Calculated properties

DFT-r2SCAN run on La2WO6 (I-42m) (remark: without LO-TO splitting) finished: top optical phonon = 986 cm⁻¹
PET-OMAD-S (machine-learned potential) run on chalcopyrite silver indium disulfide (remark: without LO-TO splitting) finished: top optical phonon = 311 cm⁻¹
r²SCAN+rVV10 run on C₂N₄Th (I4/mcm) (remark: without LO-TO splitting) finished: top optical phonon = 2087 cm⁻¹
DFT-PBEsol run on otavite (cadmium(II) carbonate), +1.5% strain applied along the [0001] axis (remark: without LO-TO splitting) finished: top optical phonon = 1386 cm⁻¹ [experiment: unstrained CdCO3 (R-3c): highest zone-centre phonon = 1393 cm⁻¹ (powder, Raman at ambient conditions)]
DFT-r2SCAN run on titanium(II) bromide (Fm3̄m) (remark: without LO-TO splitting) finished: top optical phonon = 154 cm⁻¹
DFT-PBEsol run on TaNbC (P3m1) (remark: without LO-TO splitting) finished: top optical phonon = 650 cm⁻¹
PET-MAD-S 1.6 (machine-learned potential) run on TiRhAl2 (P3m1) (remark: without LO-TO splitting) finished: top optical phonon = 348 cm⁻¹
DFT-PBEsol run on α-tin monotelluride (remark: without LO-TO splitting) finished: top optical phonon = 35 cm⁻¹ [experiment: SnTe (rock salt, Fm-3m): zone-centre TO phonon = 3.2 meV (4 K)]
DFT-r2SCAN run on ordered W₀.₂₅Mo₀.₇₅ (P2/m) (remark: without LO-TO splitting) finished: top optical phonon = 265 cm⁻¹
DFT-PBE run on GeHfNi (F4̄3m) (remark: without LO-TO splitting) finished: top optical phonon = 240 cm⁻¹
DFT-r2SCAN run on Fr2YAcS4 (P-3m1) (remark: without LO-TO splitting) finished: top optical phonon = 275 cm⁻¹
PET-OMat-S (machine-learned potential) run on AuCu3-type In₃Y (Pm3̄m), (001) biaxial strain, ε_∥ = +1%, ε_⊥ = 0 (remark: without LO-TO splitting) finished: top optical phonon = 148 cm⁻¹
DFT-PBEsol run on delafossite CuAlO2 (R-3m), -0.75% uniaxial strain along [11-20] (remark: without LO-TO splitting) finished: top optical phonon = 755 cm⁻¹ [experiment: unstrained CuAlO2 (delafossite, R-3m): highest zone-centre phonon = 767 cm⁻¹ (powder, Raman spectroscopy)]
DFT-PBEsol run on CdCu₂S₂ (I4/mmm) (remark: without LO-TO splitting) finished: top optical phonon = 279 cm⁻¹
DFT-PBEsol run on zinc-blende CdSe (F-43m) (remark: without LO-TO splitting) finished: top optical phonon = 167 cm⁻¹ [experiment: zone-centre TO phonon = 169 cm⁻¹ (zincblende, 300 K)]
DFT-PBEsol run on Ti (P6/mmm) (remark: without LO-TO splitting) finished: top optical phonon = 223 cm⁻¹
DFT-PBEsol run on 2H-LiNbS₂, under an applied pressure of 3 GPa (remark: without LO-TO splitting) finished: top optical phonon = 489 cm⁻¹
r²SCAN+rVV10 run on Ga₂I₄Mg (C2/m) (remark: without LO-TO splitting) finished: top optical phonon = 220 cm⁻¹
DFT-PBEsol run on cubic strontium difluoride, under an applied pressure of 6 GPa (remark: without LO-TO splitting) finished: top optical phonon = 317 cm⁻¹ [experiment: SrF2 (fluorite, Fm-3m) at ambient pressure: highest zone-centre phonon = 383 cm⁻¹ (300 K)]
DFT-PBEsol run on vacancy-ordered double perovskite rubidium hexabromostannate(IV) (Fm3̄m) (remark: without LO-TO splitting) finished: top optical phonon = 211 cm⁻¹
DFT-HSE06 run on LuNa₂O₄Sc (P2/m) (remark: without LO-TO splitting) finished: top optical phonon = 561 cm⁻¹
DFT-r2SCAN run on BeO₄Y₂ (Pnma) (remark: without LO-TO splitting) finished: top optical phonon = 1082 cm⁻¹
DFT-PBEsol run on Te₂TlY (R3̄m) (remark: without LO-TO splitting) finished: top optical phonon = 177 cm⁻¹
DFT-PBEsol run on cubic barium difluoride, under an applied pressure of 8 GPa (remark: without LO-TO splitting) finished: top optical phonon = 288 cm⁻¹ [experiment: BaF2 (fluorite, Fm-3m) at ambient pressure: highest zone-centre phonon = 240.9 cm⁻¹ (single crystal, 300 K, Raman spectroscopy)]
rev-vdW-DF2 run on B2PSb (R3m), +2% biaxial strain in the (0001) plane (remark: without LO-TO splitting) finished: top optical phonon = 733 cm⁻¹
DFT-PBEsol run on wurtzite germanium carbide (P6₃mc), +2% isotropic strain within the (0001) plane (remark: without LO-TO splitting) finished: top optical phonon = 746 cm⁻¹
PET-OMAD-S (machine-learned potential) run on alpha-aluminium hydride, under an applied pressure of 6 GPa (remark: without LO-TO splitting) finished: top optical phonon = 1945 cm⁻¹
DFT-HSE06 run on cubic thallium fluorosilicate (remark: without LO-TO splitting) finished: top optical phonon = 720 cm⁻¹ [experiment: highest zone-centre phonon = 690 cm⁻¹ (powder, ATR infrared spectroscopy)]
DFT-PBEsol run on rock-salt potassium bromide (Fm3̄m), under an applied pressure of 6 GPa (remark: without LO-TO splitting) finished: top optical phonon = 179 cm⁻¹ [experiment: KBr (Fm-3m): highest zone-centre phonon = 115 cm⁻¹ (film, far-infrared transmission)]
PBEsol+U run on H₂MgO₂, 2D slab (remark: without LO-TO splitting) finished: top optical phonon = 3838 cm⁻¹
r²SCAN+rVV10 run on potassium hexafluoroarsenate(V) (R3̄) (remark: without LO-TO splitting) finished: top optical phonon = 682 cm⁻¹ [experiment: highest zone-centre phonon = 703 cm⁻¹ (powder, infrared absorption)]
DFT-r2SCAN run on Sr4CoTaO8 (Cmmm) (remark: without LO-TO splitting) finished: top optical phonon = 860 cm⁻¹